formula & symmetry & system & theory & remark & result & measured \\
\hline
CdGa$_2$SnP$_4$ & No. 82 & temperature: 300 & Boltzmann equation in PET-MAD, on a structure that the potential relaxed and DFT didn't & - & relative coherence contribution to the lattice thermal conductivity at room temperature (BTE, machine-learned potential) 0.23 %; four-phonon scattering rate normalized to the total rate for heat-carrying phonons at room temperature (BTE with MLP force constants) 12.6 %; phonon mean free path at 50% cumulative lattice thermal conductivity at room temperature (BTE, machine-learning potential) 371.7 nm; lattice thermal conductivity along the a axis at room temperature from the Boltzmann transport equation with a machine learning interatomic potential 23.94 W/(m K); κ$_{lat}$ along the b axis at room temperature from the phonon Boltzmann equation with a machine-learned potential 23.94 W/(m K); c-axis phonon thermal conductivity κ$_{ph}$ at room temperature (Boltzmann transport equation, MLFF) 20.92 W/(m K) & - \\
zinc oxide & - & pair made of an O vacancy and a Na atom occupying a Zn lattice site & DFT-HSE06 & - & metastable charge-state transition level (+1/0) referenced to the VBM 2.36 eV; metastable charge-state transition level (+1/0) under the CBM 0.17 eV; metastable charge-state transition level (0/-1) referenced to the VBM 1.97 eV; metastable charge-state transition level (0/-1) under the CBM 0.56 eV & - \\
ZnGaAsS & No. 160 & light: 638, lifetime: 1, gap: HSE06, bands: semilocal & HSE06, with r²SCAN's spin-orbit correction & - & calculated absorber band gap in the cell 1.74 eV & - \\
MgCdFe$_4$O$_8$ & No. 160 & - & r²SCAN+U & - & mass density 5.15 g cm⁻³; formation energy with respect to competing phases 41 meV/atom & - \\
Mg3Si2O5(OH)4 & P31m & - & r²SCAN+rVV10 & - & single-crystal elastic constant C11 240 GPa; single-crystal elastic constant C12 86.5 GPa; single-crystal elastic constant C13 17.5 GPa; single-crystal elastic constant C33 91.6 GPa; single-crystal elastic constant C44 10.7 GPa; single-crystal elastic constant C15 -2.0 GPa & - \\
CaZr(AsO4)2 & I-4m2 & at 600 K & DFT-r2SCAN & - & median mean free path of heat-carrying phonons 13 nm; median velocity of the phonons responsible for heat conduction 3.7 km s⁻¹; median lifetime of the phonons responsible for heat conduction 3.3 ps & - \\
Zr$_5$CrSb$_2$ & No. 140 & - & r²SCAN with spin–orbit coupling & - & anisotropy constant K -0.17 MJ/m³; magnetic anisotropy energy (MAE) -0.18 meV per magnetic atom & - \\
CuNb$_2$S$_5$O & No. 1 & - & DFT-PBEsol & - & E$_{form}$ -0.82 eV per atom & - \\
KMnF$_6$ & No. 2 & - & r²SCAN+U & - & ⟨μ$_{spin}$(Mn)⟩ including induced moments 2 μB & - \\
Sc$_2$Hf & No. 12 & - & DFT-r2SCAN & - & B$_0$ 71 GPa & - \\
cubic yttrium monoselenide (100) on top of cubic lithium selenide (110) & - & - & r²SCAN+rVV10 & - & shortest distance across the interface 2.63 Å; interface dipole barrier 0.0425 eV & - \\
C$_8$H$_{14}$ClN$_3$O$_4$S & No. 4 & - & r²SCAN with spin–orbit coupling & - & VB spin splitting 0.00 meV; conduction band spin-splitting energy 0.00 meV & - \\
C$_6$H$_{11}$NO$_3$ & No. 4 & - & r²SCAN+rVV10 & - & energy above the convex hull 147 meV/atom; E$_{coh}$ 4.48 eV per atom; mass density 1.50 g cm⁻³ & - \\
amorphous indium-germanium-phosphorus-selenium (20 at.% In, 21 at.% Ge, 12 at.% P and 47 at.% Se) & - & - & DFT-r2SCAN & a learned potential made the glass & ε$_s$ 19.638 & - \\
ordered W$_{0.5}$Mo$_{0.5}$ & No. 227 & dilute solid solution of silicon & DFT-r2SCAN & it replaces W & enthalpy of solution at saturation 1.23 eV; volume change -3.6 Å³ per solute atom & - \\
CsLuTe$_2$ (11-20) & No. 166 & 8.8 Å film & DFT-HSE06 & - & calculated smallest direct gap 2.525 eV & - \\
orthorhombic ZnGeN2 & Pna21 & temperature: 300 & Boltzmann equation in the hybrid HSE06 & - & average lattice thermal conductivity at room temperature from the Boltzmann transport equation (HSE06) 64.75 W/(m K); phonon thermal conductivity κ$_{ph}$ in the direction where it is lowest, from the Boltzmann equation with HSE06 at room temperature 62.75 W/(m K); highest-to-lowest directional ratio of lattice thermal conductivity κ$_l$ at room temperature obtained by solving the BTE with HSE06 1.09; mean frequency-normalised phonon linewidth at room temperature from HSE06 Boltzmann transport 0.71 %; coherence (tunnelling) conductivity normalised to total κ$_L$ at room temperature (HSE06 + BTE) 0.34 % & - \\
Ag3AuSe2 & R32 & - & DFT-r2SCAN & - & calculated bandgap 0.18 eV & Ag3AuSe2 (I4132): band gap 0.9 eV (powder, diffuse reflectance) \\
BaO$_3$ & No. 41 & at 2.5 GPa & optB88-vdW & without LO-TO splitting & highest optical phonon frequency at Γ 850 cm-1 & - \\
Y$_2$Rh$_4$ZnGe$_3$ & No. 115 & - & DFT-r2SCAN & - & calculated bandgap 0.00 eV & - \\
Ti$_4$GeN$_2$ & No. 63 & - & DFT-r2SCAN & - & spectral width of the hyperbolic regime 0.00 eV; average interband ε₂ between 800 and 2500 nm 42 & - \\
Ca$_6$Se$_5$ & No. 12 & - & r²SCAN+rVV10 & - & Ca–Se nearest-neighbor distance 2.93 Å & - \\
SnNbS$_3$Se & No. 156 & - & r²SCAN+rVV10 & - & lowest ω$_{opt}$(Γ) (< 0 if imaginary) 28.29 cm-1 & - \\
K$_3$Al$_2$As$_3$ & No. 11 & K vacancy, site 2e at 0.36 0.25 0.93, in the growth that favours it most & r²SCAN+rVV10 with HSE06 band edges & further charges may be stable & formation energy (charge 0, Fermi level at VBM) 0.76 eV; formation energy (charge -1, Fermi level at VBM) 0.95 eV & - \\